DFT results

DFT (r2SCAN) run on (11-1) AgGe2As3 surface [Cc, no. 9] finished: surface energy per unit area = 0.46 J m-2
DFT (r2SCAN) run on Hf2ZnN, thin film exposing the (11-20) face, about 10 Å thick (on the ordered crystal's own axes), with Mn for the outermost Zn finished: mean density of states in a window of roughly ±0.2 eV centred on E_F = 0.557 states/eV per atom, spin polarization near the Fermi level = -15.96 %, maximum spin magnetic moment on a single atom = 3.725 μ_B
DFT (PBEsol) run on ordered LiCl0.5Br0.5 [P-4m2, no. 115], sulfur incorporated on the bromine sublattice (S_Br), 1 in 8 finished: computed largest energy gap near the Fermi level = 4.077 eV, computed energy of the lowest unoccupied state relative to the highest occupied state = 0.000 eV
r2SCAN+D3(BJ) run on TiPt3S3Se5 [Cm, no. 8], bismuth incorporated on the selenium sublattice (Bi_Se) (site 5 of 5), 1 in 10 finished: computed energy of the lowest unoccupied state relative to the highest occupied state = 0.000 eV
DFT (r2SCAN) run on Li5AmO6 [C2/m, no. 12] finished: N_v at 300 K = 1.4e+20 per cm³, splitting between the top valence band and the next same-spin band = 0.82 eV, energy separation between the spin-up and spin-down valence-band maxima = 0.60 eV
DFT (r2SCAN) run on Ba3Ca4Mg [P4/mmm, no. 123] finished: ρλ product along the least favorable axis = 819 ×10⁻¹⁶ Ω m²
PET-OMat-S (machine-learned potential) run on Mg2Hg3ZnS6 [P3m1, no. 156] finished: lowest zone-center optical phonon frequency (negative if imaginary) = 20.77 1/cm
DFT (r2SCAN) run on NiPt5Al2 [Pbam, no. 55] finished: volume = 14.2 Å3/atom
DFT (r2SCAN) run on CuAg2Zn4 [C2/m, no. 12] finished: formation energy = 0.02 eV per atom
DFT (PBEsol) run on SrCa3Ge2O8 [Pm] finished: lowest zone-center optical phonon frequency (negative if imaginary) = 23.43 1/cm, mean high-frequency relative permittivity = 4.059, static refractive index n(0) averaged over directions = 2.015
DFT (r2SCAN) run on CuInO(PO4) [Pnma] finished: volume = 11.8 Å3/atom [observed: volume 11.69 Å³/atom (diffraction)]
DFT (r2SCAN) run on Rb2TlAlO4 [I-4] finished: formation energy = -1.89 eV per atom
DFT (r2SCAN) run on Mg7Pd [R-3m, no. 166] finished: Pd-site V_zz = 1.89 ×10²¹ V/m², Pd quadrupolar asymmetry parameter η_Q = 0.00, absolute value of the nuclear quadrupole coupling constant of palladium = 30.2 MHz, highest pure quadrupole resonance frequency of palladium = 9.06 MHz
DFT (r2SCAN) run on Ce8VS17 [C2/m, no. 12] finished: barycentre of the filled part of the S 3p band referenced to the valence band edge E_v = -2.63 eV
r2SCAN+rVV10 run on MgInAlTe4 [I-4, no. 82] finished: formation energy = -0.65 eV per atom
DFT (r2SCAN) run on Ti2Ta2Co [I4/mmm, no. 139] finished: reflectivity (450 nm) = 53 %, reflectivity (550 nm) = 54 %, reflectivity (633 nm) = 60 %, reflectivity (650 nm) = 60 %
DFT (r2SCAN) run on Sc3RuIr2Ge3 [Amm2, no. 38] finished: C44 = 99.5 GPa, C55 = 100 GPa, C66 = 99.4 GPa
r2SCAN+rVV10 run on CoMn2S3 [Immm, no. 71] finished: volume = 16.2 Å3/atom
MACE-MPA-0 (machine-learned potential) run on SiGe7 [P-4m2], -3% uniaxial strain along [001] finished: strain energy E_s = 5.083 meV/atom, applied uniaxial stress (σ > 0 for tension) = -2.271 GPa
r2SCAN+rVV10 with HSE06 band edges run on GeSiS3 [P21/c], interstitial Si, in the growth that favours it most finished: formation energy at the VBM for charge state +4 = 0.72 eV, formation energy at the VBM for charge state +2 = 0.72 eV, formation energy at the VBM for charge state +1 = 2.12 eV, formation energy at the VBM for charge state 0 = 3.00 eV, formation energy at the VBM for charge state -1 = 4.99 eV
DFT (r2SCAN) run on Y4SbS2 [Cmcm, no. 63] finished: unscreened Drude plasma energy = 2.20 eV, lowest bare plasma energy over all polarisations = 1.85 eV, ħω of the lowest plasmon = 15.09 eV, −ε′/ε″ (633 nm) = 0.10, solar absorptivity of the opaque material = 51 %, VLT (10 nm film) = 44 %
strained cells' levels (r2SCAN, without spin-orbit coupling) run on Zn3SeS2 [Cc, no. 9] finished: hole deformation potential = 1.9 eV
DFT (r2SCAN) run on Pd7GeSb2 [I4/mmm] finished: density of states at the Fermi energy including spin-orbit interaction = 0.23 per eV per atom
r2SCAN+rVV10 run on InHfF5 [Immm, no. 71] finished: Hf–F nearest-neighbor distance = 1.97 Å, In–F nearest-neighbor distance = 3.03 Å
r2SCAN+U+rVV10 run on TlHgVCl4 [P21/m, no. 11] finished: mean net atomic charge of Tl from Bader analysis = 0.76 e, mean net atomic charge of Hg from Bader analysis = 0.06 e, mean net atomic charge of V from Bader analysis = 1.72 e, mean net atomic charge of Cl from Bader analysis = -0.63 e
r2SCAN+rVV10 run on BaPtTe [P-6m2, no. 187] finished: Ba 5p PDOS per atom integrated over occupied states = 6.0, occupied Ba 5p band center relative to the Fermi level = -14.14 eV, Pt 5d PDOS per atom integrated over occupied states = 9.3, occupied Pt 5d band center relative to the Fermi level = -3.17 eV, Te 5s PDOS per atom integrated over occupied states = 1.8, occupied Te 5s band center relative to the Fermi level = -12.50 eV
DFT (r2SCAN) run on La5PtZn2 [Pbam] finished: unscreened Drude plasma energy = 2.19 eV, lowest bare plasma energy over all polarisations = 2.06 eV, ħω of the lowest plasmon = 11.17 eV, −ε′/ε″ (633 nm) = 0.45, solar absorptivity of the opaque material = 36 %, VLT (10 nm film) = 24 %
MACE-MPA-0 (machine-learned potential) run on Mg3Y2Co2 [C2/m, no. 12], +3% biaxial strain in the (010) plane finished: volume = 21.4 Å3/atom
DFT (r2SCAN) run on FrOsF6 [R-3m, no. 166] finished: net magnetization = 0.00 μB per atom
r2SCAN+rVV10 run on monolayer ZrS2 on Mo(111) (remark: the sheet didn't stay whole) finished: work per unit area to rigidly separate the interface = 2.465 J m-2, interlayer spacing at the contact = 1.628 Å, WF of the contact = 4.033 eV, vacuum-level shift ΔE_vac upon sheet adsorption = 1.192 eV
DFT (PBEsol) run on Ti2PdAu3 [P4mm, no. 99], on the lattice of Zr2PdAu3 finished: mean density of states in a window of roughly ±0.2 eV centred on E_F = 0.668 states/eV per atom
r2SCAN + SOC run on NaSCN·2H2O [C2/c], holes finished: Seebeck coefficient at 300 K and a carrier concentration of 1e+18 cm⁻³ = 665 μV/K, Seebeck coefficient at 300 K and a carrier concentration of 1e+19 cm⁻³ = 466 μV/K, Seebeck coefficient at 300 K and a carrier concentration of 1e+20 cm⁻³ = 267 μV/K, Seebeck coefficient at 300 K and a carrier concentration of 1e+21 cm⁻³ = 71 μV/K